First-principles data

With DFT-r2SCAN, we obtain for KTl2YF6 (space group P21/c) a calculated E_gap of 5.0 eV.
With DFT-HSE06, we obtain for RhLa4O7 (space group C2/m, no. 12) a calculated E_gap of 0.7 eV.
Calculations on CaWON2 (space group Pmc21) with DFT-r2SCAN yield a calculated E_gap of 1.8 eV.
With DFT-HSE06, we obtain for W3TeO12 (space group P1) a calculated E_gap of 3.3 eV.
Calculations on the (0 1 0) ZnCd2S2Te surface (space group Cm, no. 8) (thickness t = 4.1 Å) with DFT-HSE06 yield a calculated E_gap of 3.2 eV.
With DFT-HSE06, we obtain for FeNiCuTe3 (space group P2_1/m, no. 11) a calculated E_gap of 0.0 eV.
Calculations on Ca2PuBr6 (space group R-3) with DFT-HSE06 yield a calculated E_gap of 1.7 eV.
Calculations on PbZnP2 (space group I-42d, no. 122) with PBE0 yield a calculated E_gap of 1.2 eV.
With DFT-r2SCAN, we obtain for InTiCo2 (space group Pmma, no. 51) a calculated E_gap of 0.0 eV.
Calculations on cubic antiperovskite Mg3AsN with DFT-HSE06 yield a calculated E_gap of 2.3 eV.
With DFT-HSE06, we obtain for ZnCa3Ge2 (space group Pnma, no. 62) a calculated E_gap of 0.0 eV.
With DFT-HSE06, we obtain for LaAu(CO3)2 (space group C2/c) a calculated E_gap of 5.2 eV.
Calculations on Ge3C2 (space group Imm2) with DFT-HSE06 yield a calculated E_gap of 0.0 eV.
With DFT-r2SCAN, we obtain for TiInBi (space group Fddd) a calculated E_gap of 0.0 eV.
Calculations on SnFeMgLaO6 (space group Pc, no. 7) with r²SCAN+U yield a calculated E_gap of 2.8 eV.
Calculations on Zn3In2Te6 (space group C2) with DD-RSH-CAM with spin-orbit coupling yield a calculated E_gap of 1.6 eV.
With DFT-HSE06, we obtain for TlSiF5 (space group Imm2, no. 44) a calculated E_gap of 6.5 eV.
Calculations on Sn2PdMg4 (space group Cmmm, no. 65) with DFT-HSE06 yield a calculated E_gap of 0.0 eV.
With DFT-HSE06, we obtain for InZn2OF5 (space group P2_1, no. 4) a calculated E_gap of 3.4 eV.
With DD-RSH-CAM, we obtain for InScN2 (space group R3m, no. 160) (-1% isotropic strain within the (0001) plane) a calculated E_gap of 2.4 eV.
With DFT-HSE06, we obtain for In6PoO12 (space group R-3, no. 148) a calculated E_gap of 2.0 eV.
With LDA (VWN), we obtain for AuCuSr4As2 (space group P4/mmm, no. 123) (remark: doubtful: the gap is so narrow that the bands may be crossed or inverted) a calculated E_gap of 0.1 eV.
With DFT-HSE06, we obtain for Fr3Cl2F (space group P-3m1, no. 164) a calculated E_gap of 5.7 eV.
With DFT-PBEsol, we obtain for AlRe8Ti2Zr (space group P3m1, no. 156) a calculated E_gap of 0.0 eV.
Calculations on thallium antimony telluride (TlSbTe2) (space group R-3m, no. 166) (under 1.5 GPa pressure) with SCAN0 yield a calculated E_gap of 0.7 eV.
Calculations on silver(II) fluoride (AgF2) (space group Immm, no. 71) (+4.5% isotropic strain within the (010) plane) with HSE06+D3(BJ) yield a calculated E_gap of 0.0 eV. As measured, unstrained AgF2 (alpha-AgF2, Pbca) has a band gap of 2.2 eV (ceramic, spectroscopic ellipsometry).
Calculations on ZrCaRbF7 (space group Cmcm, no. 63) with DFT-HSE06 yield a calculated E_gap of 8.4 eV.
With DFT-HSE06, we obtain for ilmenite MnCoO3 a calculated E_gap of 2.3 eV.
With DFT-HSE06, we obtain for WBi14O24 (space group P1, no. 1) a calculated E_gap of 3.8 eV.
Calculations on UMgPbBa3O9 (space group P4/nmm, no. 129) with DFT-HSE06 yield a calculated E_gap of 2.1 eV.
With DFT-r2SCAN, we obtain for HgIn2Te2 (space group P2_1/m, no. 11) a calculated E_gap of 0.0 eV.
Calculations on ZrSrN2 (space group R-3m, no. 166) (+3.6% biaxial strain in (0001), no Poisson relaxation) with DFT-r2SCAN yield a calculated E_gap of 0.8 eV.